Simulation summary

Crystal; Space group; Case; Theory; Remark; Result; measured
CSbY₂; P6₃/mmc; -; DFT-r2SCAN; metallic, and in good metals electrons carry most of the heat; "B/G 1.93; v_l 5.11 km s⁻¹; transverse elastic wave velocity v_t 2.83 km s⁻¹; Debye velocity 3.15 km s⁻¹; T_D 334 K; amorphous limit of the lattice thermal conductivity 0.76 W/(m K)"; -
Al₄Ge₁₁La₁₀; C2/m; -; DFT-r2SCAN; -; "magnetisation μ_0M 0.036 T; electron spin polarisation at ε_F -7 %"; -
ZrFeSi; Pnma; (102) surface; DFT-r2SCAN; -; surface formation energy 2.42 J/m^2; -
cubic Cu(100) on tetragonal YSi₂(001); -; -; r²SCAN+rVV10; -; "interfacial work of separation 2.73 J/m^2; minimum interfacial distance 2.22 Å; work function difference (Cu minus YSi₂) 0.0445 eV"; -
Fe5NiPt6; Cmmm; -; DFT-r2SCAN; -; "minimum Fe–Pt interatomic distance 2.62 Å; minimum Ni–Pt interatomic distance 2.63 Å; shortest Fe–Fe distance 2.64 Å"; -
BiErSe₃; P2₁/m; -; r²SCAN+rVV10; 4f levels left out; "energy above hull (E_hull) 35 meV per atom; crystallographic density D_x 6.94 g/cm3; spin-orbit-corrected formation energy per atom -1.228 eV/atom"; -
SnGe4Te4Se; R3m; -; r²SCAN+SOC; The undoped crystal's own electrons and holes change the coefficient by 10 μV/K or more up to 10¹⁸ per cm³ at 600 K and up to 10¹⁹ at 900 K, and the second set's often at heavier doping and lower temperature too. Those values hang on the gap, and on giving electrons and holes the same relaxation time. r2SCAN usually makes a gap too narrow. HSE06 gives these bands a gap of 0.61 eV; "300 K conductivity-to-relaxation-time ratio (undoped) 0.00043 ×10¹⁸ per Ω m s; 600 K conductivity-to-relaxation-time ratio (undoped) 0.13 ×10¹⁸ per Ω m s; 900 K conductivity-to-relaxation-time ratio (undoped) 1.1 ×10¹⁸ per Ω m s"; -
ClHg₂P₃(111̄); C2/c; terminated by Hg over Cl, from the bulk band edges; DFT-r2SCAN; -; E_vac − E_VBM 5.81 eV; -
BaMgP₂Sr; Cmc2₁; -; r²SCAN+rVV10; -; theoretical energy band gap 1.43 eV; -
Cl₄F₂Rb₂Zr; C2/m; -; r²SCAN+rVV10; -; "energy above hull (E_hull) 24 meV per atom; cohesive energy E_c 4.43 eV/atom; crystallographic density D_x 3.31 g/cm3"; -
Fe2SiO4; Pnma; -; r²SCAN+U and HSE06; -; static dielectric constant κ 8.8; static permittivity 8.8 (along c, two-terminal capacitance at 1 MHz)
AsIMg₂; R3̄m; -; r²SCAN+rVV10; -; "theoretical minimum direct energy gap 1.77 eV; theoretical band gap with SOC 0.98 eV"; -